Experimental results

- LiGa(CN)4 (P-43m, Z = 1, powder, quantitative X-ray diffraction): volume of the conventional unit cell (experimental) 203 Å³
- Ba5Er2ZrAl2O13 (P63/mmc, 46 atoms per cell, diffraction): volume of the conventional unit cell (experimental) 756 Å³
- ReO3 (ReO3 type, Pm-3m, Z = 1): volume of the conventional unit cell (experimental) 52 Å³
- RhNiAs (tetragonal, Cu2Sb type, P4/nmm, 6 atoms per cell): volume of the conventional unit cell (experimental) 78 Å³